Computed values

Formula  Space group  Method  Result  experiment
AlB2-type UB2  -  vdW-DF2  volume per atom 12.0 Å3/atom  volume = 11.28 Å³/atom (diffraction)
Ba8NSe3S3  R-3m  r2SCAN+rVV10  magnetic moment per atom 0.07 μB per atom  -